[G0W0 from r2SCAN] Tm2ZrS5 (No. 62), against: TiO2 (remark: 4f levels left out): theoretical band gap by G0W0 = 2.38 eV
[G0W0 from r2SCAN] orthorhombic calcium stannate: theoretical band gap by G0W0 = 4.88 eV; vs measured: band gap = 4.4 eV (powder, diffuse reflectance)